{"formula": "ordered Cd0.75Zn0.25S", "sg": "C2/m", "xc": "GGA-PBEsol", "mean atomic volume [Å³ per atom]": 18.8}
{"formula": "GaIn5As3Sb3", "sg": "Pmm2", "xc": "GGA-PBEsol", "mean atomic volume [Å³ per atom]": 30.4}
{"formula": "ScAsTe3", "sg": "Pnma", "xc": "r2SCAN+rVV10", "mean atomic volume [Å³ per atom]": 30.9}
{"formula": "D019 WIr3", "sg": "P63/mmc", "measured": "volume 14.35 Å³/atom (diffraction)", "xc": "GGA-PBEsol", "mean atomic volume [Å³ per atom]": 14.3}
{"formula": "ordered Cs0.5Rb0.5AsS2", "sg": "C2", "xc": "r2SCAN+rVV10", "mean atomic volume [Å³ per atom]": 32.3}
{"formula": "Hf3Zr3GeSb2", "sg": "P-62m", "xc": "r²SCAN", "mean atomic volume [Å³ per atom]": 21.4}
{"formula": "ScInN2", "sg": "Pmn21", "case": "2 + 2 superlattice", "xc": "r²SCAN", "mean atomic volume [Å³ per atom]": 15.1}
{"formula": "NiZr", "sg": "I4/mmm", "measured": "NiZr (Cmcm): volume 16.65 Å³/atom (diffraction)", "xc": "EAM (force field)", "remark": "doubtful", "mean atomic volume [Å³ per atom]": 15.6}
{"formula": "alpha-CO", "xc": "HSE06+D3", "mean atomic volume [Å³ per atom]": 22.0}
{"formula": "ordered W0.5Mo0.5C", "sg": "Imm2", "xc": "r²SCAN", "mean atomic volume [Å³ per atom]": 10.4}
{"formula": "LiAgHg2CdTe4", "sg": "P-42m", "xc": "r2SCAN+rVV10", "mean atomic volume [Å³ per atom]": 30.9}
{"formula": "W3Se2S14", "sg": "P1", "xc": "r2SCAN+D4", "mean atomic volume [Å³ per atom]": 23.3}